Calculated properties

Compound	Symmetry	Theory	Calculated band gap [eV]	expt.
BiClO2Sr	#63	an optimally tuned hybrid with spin-orbit coupling	4.89	band gap 3.5 eV (powder)